Calculated properties

compound, symmetry, case, theory, calculated band gap [eV], observed
rhombohedral ZnIn3AsSe4, "R3m, no. 160", -, an optimally tuned hybrid with spin-orbit coupling, 2.14, -
triclinic Y16Al15MoO48, "P-1, no. 2", -, r2SCAN0, 4.78, -
La4ScGaAl2O12, R-3, -, HSE06, 5.91, -
LaP5, P21/m, -, GW (G0W0@r2SCAN), 0.61, -
K2PtF6, P-3m1, -, HSE06@PBE, 4.75, -
monoclinic ZrSn2S4Se2, "Cm, no. 8", "(010) biaxial strain, ε = +1.5%", MN15-L, 0.88, -
rhombohedral AlGeTe, "R-3m, no. 166", -, DD-r2SCANH with spin-orbit coupling, 1.29, -
orthorhombic Na2LiAlAs2, "Cmce, no. 64", -, HSE06, 2.11, -
monoclinic Bi2CoRhO6, "P21/c, no. 14", -, HSE06, 0.47, -
olivine-type Mg2GeSe4, -, -, r2SCAN+rVV10, 1.82, "band gap = 2.02 eV (orthorhombic, single crystal)"
tetragonal La2ScAu3Al4, "P-4m2, no. 115", -, r2SCAN, 0.00, -
orthorhombic RhSi, "Pnma, no. 62", -, PBEsol, 0.00, -
rhombohedral Ag3ThBr8, "R-3m, no. 166", -, r2SCAN+rVV10, 0.00, -
tetragonal UV2O6, "P42/mnm, no. 136", -, HSE06, 1.81, -
cubic In3GaSb4, "P-43m, no. 215", -, r2SCAN+rVV10, 0.11, -
YNbFe4, F-43m, -, HSE06, 0.00, -
orthorhombic La3N2Cl3, "Cmmm, no. 65", -, HSE06, 2.98, -
trigonal PbBiTe3, "P-31m, no. 162", -, mTASK, 0.00, -
Y0.1In0.9TaO4, "P2/c, no. 13", random mixed crystal, HSE06, 5.33, -
orthorhombic Ge2SeS, "Pmc21, no. 26", -, TASK, 1.59, "Ge2SeS (alloy, Pnma): band gap = 1.28 eV (optical absorption)"
orthorhombic PtGeS, "Pca21, no. 29", -, HSE06, 1.38, -
orthorhombic C6H8MnN10O2, "Aea2, no. 41", -, HSE06, 4.29, -
triclinic Cu4Mo5O17, "P-1, no. 2", -, HSE06, 1.67, -
orthorhombic KSi3As3, "Cmc21, no. 36", -, DD-r2SCANH with spin-orbit coupling, 1.89, -